| Crystal | Space group | System | Theory | Remark | Result | experiment |
|---|---|---|---|---|---|---|
| BiSeBr | P21/m | - | LDA | - | atomic volume 29.6 Å^3/atom | - |
| TiOI | Pmmn, no. 59 | - | r2SCAN+U+rVV10 shifted to the HSE06 gap | - | real part of the refractive index for E ∥ a at 589 nm 2.43; b-axis refractive index at 589 nm 2.31; RI at 589 nm (along c) 2.41 | - |
| Sr₂Mg₂Pd₂Sn₃Ge | C2, no. 5 | - | PET-OMat-S (machine-learned potential) | - | shear sound speed (polycrystalline) 1.983 km/s; Θ_D (elastic) 227.0 K | - |
| intermetallic Fe₁₀CoPd | C2/m, no. 12 | -1% strain applied along the [010] axis | PBEsol+DMFT | - | long-time d-shell moment in the paramagnet (maximum over sites) 2.338 Bohr magnetons; instantaneous d-shell moment (maximum over sites) 2.639 Bohr magnetons | - |
| SbF5 | C2/c | (100) surface, ending in F over F and SbF | r2SCAN+rVV10 | - | E_surf 0.14 J m-2 | - |
| YPtAs | P63/mmc | - | r²SCAN | - | mean α_L (1000 K) 11.5 ×10⁻⁶ K⁻¹ | - |
| phenacite-type Li₂WO₄ | - | - | PBE | - | atomic volume 14.1 Å^3/atom | volume = 13.61 Å³/atom (diffraction) |
| C₁₀H₁₈Cl₂O₂ | P2₁, no. 4 | - | r2SCAN+rVV10 | - | calculated E_g (direct) 5.27 eV | - |
| BaPbScNbO₆ | R3, no. 146 | - | SOGGA | doubtful: it includes the strain energy of another functional's geometry | formation energy from the elements -2.77 eV atom⁻¹ | - |
| Ho8Rh5C12 | C2/m | - | r²SCAN | - | atomic volume 14.3 Å^3/atom | - |
| scandium manganese copper carbide Sc₄Mn₂Cu₃C₃ | C2/c, no. 15 | - | r²SCAN | - | electron occupation of the 3d subshell per scandium atom 1.8; mean energy of the filled scandium 3d states measured from the Fermi level -2.28 eV; electron occupation of the 3d subshell per manganese atom 5.6; mean energy of the filled manganese 3d states measured from the Fermi level -2.72 eV; electron occupation of the 3d subshell per copper atom 9.8; mean energy of the filled copper 3d states measured from the Fermi level -3.02 eV | - |
| platinum palladium nickel germanide PtPd₂NiGe₄ | Pm, no. 6 | - | SOGGA11 | - | atomic volume 16.0 Å^3/atom | - |
| chromium cobalt indium carbide CrCo₂InC | P4/mmm, no. 123 | - | r²SCAN | - | calculated electronic band gap 0.00 eV | - |
| C₁₀H₈Cl₂Cu₂N₂ | P2₁/c, no. 14 | - | r2SCAN+rVV10 | - | E_above_hull 248 meV atom⁻¹; cohesive energy per atom 4.95 eV atom⁻¹; mass density 2.27 g/cm3 | - |
| intermetallic CaNiIn₂ | Cmcm, no. 63 | - | MACE-MPA-0 (machine-learned potential) | - | atomic volume 21.9 Å^3/atom | - |
| FrVP2S7 | C2 | - | r2SCAN+rVV10 | - | splitting between the top valence band and the next same-spin band 0.23 eV | - |
| InAlSe2 | I4/mcm | at 300 K | r2SCAN+rVV10 | - | median heat-carrier MFP 9.3 nm; median phonon group velocity (heat-carrying modes) 2.3 km/s; median relaxation time of heat-carrying phonons 3.8 ps | - |
| SiSe | Pnma, no. 62 | - | r2SCAN+rVV10 | - | bulk modulus B 22 GPa | - |
| barium magnesium antimonide BaMg₂Sb₂ | I4/mmm, no. 139 | absolute temperature 600 K | r2SCAN+rVV10 | - | phonon frequency at 50% of cumulative κ_lat (grain size 100 nm) 65 cm-1; phonon frequency at 90% of cumulative κ_lat (grain size 100 nm) 253 cm-1 | - |
| silver indium aluminum selenide Ag₂InAlSe₄ | I4̄, no. 82 | free holes | r2SCAN + SOC | The undoped crystal's own electrons and holes change the coefficient by 10 μV/K or more up to 10¹⁸ per cm³ at 900 K, and the second set's often at heavier doping and lower temperature too. Those values hang on the gap, and on giving electrons and holes the same relaxation time. r2SCAN usually makes a gap too narrow. HSE06 gives these bands a gap of 1.57 eV | Seebeck coefficient α for a doping density of 1e+18/cm³ at 900 K 672 μV/K; Seebeck coefficient α for a doping density of 1e+19/cm³ at 900 K 557 μV/K; Seebeck coefficient α for a doping density of 1e+20/cm³ at 900 K 362 μV/K; Seebeck coefficient α for a doping density of 1e+21/cm³ at 900 K 179 μV/K | - |
| scandium chromium fluoride ScCrF₅ | P4/nmm, no. 129 | - | r2SCAN+U | - | mass density 2.89 g/cm3; decomposition energy (negative if stable) 195 meV atom⁻¹ | - |
| In(110) [I4/mmm]/TlI(111) [Cmcm] stack | - | - | r2SCAN+rVV10 with HSE06 band edges | this method failed a lab check: a barrier's change between two metals on one substrate | p-type SBH 1.39 eV | - |
| BiInS3 | P21/m | - | r²SCAN | - | lowest q = 0 optical phonon frequency ν_opt (minus sign if imaginary) 40.60 cm-1; relative permittivity ε_r (electronic contribution, averaged over directions) 8.612; static refractive index n(0) averaged over directions 2.935 | - |
| intermetallic NbPt₁₂Al₃ | P4/mmm, no. 123 | - | r²SCAN | - | unscreened Drude ħω_p 2.88 eV; lowest bare plasma energy over all polarisations 2.57 eV; solar absorptance of an opaque sample 41 %; T_vis of a 10 nm film 10 %; hyperbolic bandwidth 0.00 eV; absorptive part ε_2 of the interband dielectric function averaged from 800 to 2500 nm 32 | - |